Simulation summary

Ca2Pd2Ga [Fdd2] / PET-OMat-S (machine-learned potential) / polycrystalline shear modulus in the Voigt-Reuss-Hill approximation 23.53 GPa / Young's modulus (Voigt–Reuss–Hill average) 62.17 GPa / highest zone-center phonon frequency of the computed cell 231.7 1/cm / VRH Poisson's ratio 0.321 / longitudinal wave velocity of the polycrystalline aggregate 4.054 km s⁻¹ / shear sound speed (polycrystalline) 2.080 km s⁻¹
Nb4W2Ga3C3 [C2/c] / r2SCAN meta-GGA / mean atomic volume 14 Å³/atom
SnMoO3 [P21/c] / r²SCAN+rVV10 / ρ 6.23 g cm⁻³ / energy above the lowest-energy combination of other phases 51 meV atom⁻¹ / E_coh 5.43 eV atom⁻¹ / electronic DOS g(EF) 0.16 per eV per atom
Ag2GaAlSe4 [I-4] / r²SCAN and r²SCAN+rVV10 (remark: signs depend on the cell's orientation) / purely electronic Pockels coefficient r41 -2.15 pm/V / purely electronic Pockels coefficient r63 -2.06 pm/V / purely electronic Pockels coefficient r13 0.68 pm/V / purely electronic Pockels coefficient r51 0.71 pm/V
YNbN2 [P63/mmc] / HSE06 + SOC / S (undoped, 300 K) 210 μV/K / S (undoped, 600 K) 82 μV/K / S (undoped, 900 K) 31 μV/K
Sr3Ru4Ga4 [I-43m], (110) surface, ending in Ru over SrRu2Ga2 / r2SCAN meta-GGA / vacuum work function 3.5 eV
ZrTiGeSi3 [C2], under uniaxial strain of +3.6% in the [001] direction, other dimensions fixed / DFT-LDA / density of states N(E) averaged over approximately EF ± 0.2 eV 0.370 states/eV per atom / strain energy Es 19.49 meV atom⁻¹ / σ_uniaxial (tensile > 0) 10.87 GPa
Sr3Ta6Si4O26 [P-62m], Fe_Ta defect / r²SCAN with HSE06 band edges (remark: further charges may be stable) / trap level Et − Ev (2+/0) 1.01 eV / trap depth Ec − Et (2+/0) 3.70 eV / trap level Et − Ev (0/1-) 1.75 eV / trap depth Ec − Et (0/1-) 2.95 eV / trap level Et − Ev (1-/2-) 2.00 eV / trap depth Ec − Et (1-/2-) 2.71 eV
Sc2CuGa3 [Fmmm] / r2SCAN meta-GGA / unscreened free-carrier plasma energy ħω_p 4.33 eV / lowest principal unscreened plasma frequency 3.90 eV / first (lowest) plasmon energy 14.34 eV / fraction of incident sunlight absorbed by an opaque specimen 46 % / luminous transmittance of a 10 nm thick film 32 % / hyperbolic bandwidth 0.00 eV
CuMg30NiO32 [P4/mmm] / r²SCAN+U / size of the Ni NMR quadrupolar coupling CQ 0.418 MHz / position of the highest-frequency peak in the nickel NQR spectrum 0.209 MHz
CuCrO2 [R-3m] / r²SCAN+U / formation energy per atom -1.7 eV atom⁻¹ [measured: formation enthalpy -670.8 kJ/mol (delafossite 3R, powder, 298 K, third-law analysis of literature emf data with measured heat capacity)]
Rb2FeCl4 [I4/mmm] / r²SCAN+U+rVV10 / largest spin magnetic moment in an atom-centered sphere 3.59 μ_B
C18H18AuN6NaO2S6 [P-1] / r²SCAN+rVV10 / elastic stiffness C44 9.6 GPa / elastic stiffness C55 8.4 GPa / elastic stiffness C66 4.1 GPa / elastic stiffness C14 -2.3 GPa / elastic stiffness C15 1.3 GPa / elastic stiffness C16 -0.9 GPa
Ga2Ti7O6 [C2/m] / r2SCAN meta-GGA / Ga-4s N(EF) per eV per Ga atom 0.012 / Ga-4p N(EF) per eV per Ga atom 0.079 / Ti-3d N(EF) per eV per Ti atom 0.63 / O-2p N(EF) per eV per O atom 0.043
Y2Mn2O7 [Fd-3m] / r²SCAN+U (remark: without LO-TO splitting) / maximum zone-center phonon frequency (no LO-TO splitting) 701 1/cm [measured: highest zone-centre phonon 591 cm⁻¹ (powder, Raman)]
KCuSe [P63/mmc] / r2SCAN meta-GGA / K root mean square displacement (1D RMSD) at 0 K 0.062 Å / Cu root mean square displacement (1D RMSD) at 0 K 0.050 Å / Se root mean square displacement (1D RMSD) at 0 K 0.046 Å
NdAsO4 [I41/a], electrons / HSE06 hybrid DFT / highest power factor normalised by the relaxation time at 300 K 24 ×10¹⁰ W/(m K² s) / highest power factor normalised by the relaxation time at 600 K 55 ×10¹⁰ W/(m K² s) / highest power factor normalised by the relaxation time at 900 K 77 ×10¹⁰ W/(m K² s)
PS2 [C2/m] / DFT-LDA / min. optical phonon freq. at Γ (imag. as negative) -109.8 1/cm
Y2IrCu2 [C2/m] / r2SCAN meta-GGA / ε′(633 nm) -2.7 / dielectric loss factor ε″ at 633 nm wavelength 19
(0001)-oriented Zr6MnSe2 surface [P-62m], Zr3Mn termination above Zr3Se2 and, on the other side, Zr3Se2 termination above Zr3Mn / r2SCAN meta-GGA / averaged surface energy E_surf 1.58 J/m^2 / average tensile surface stress (τ11 + τ22)/2 1.2 N/m
In3AlP2Sb2 [P3m1], ε_biax = +0.5% in the (10-10) plane / DFT (PBEsol) / strain energy Es 0.377 meV atom⁻¹ / direction-averaged in-plane stress σip (positive for tension) 0.472 GPa
Y2Al2Sn3 [C2/m] / PBEsol, Reuss's bound at 300 K / PBEsol Reuss bulk modulus KR at 300 K 60.3 GPa
BiInSb2S6 [Cm] / r²SCAN+D3(BJ) / hole conductivity effective mass (directional harmonic mean) 0.736 m₀
EuCdPb [P63mc] / r2SCAN meta-GGA / per-atom electron population of the occupied Eu(5d) states 1.7 / EF-referenced center of mass of the occupied Eu 5d partial DOS -2.85 eV / per-atom electron population of the occupied Eu(4f) states 6.9 / EF-referenced center of mass of the occupied Eu 4f partial DOS -0.42 eV / per-atom electron population of the occupied Cd(4d) states 9.9 / EF-referenced center of mass of the occupied Cd 4d partial DOS -9.44 eV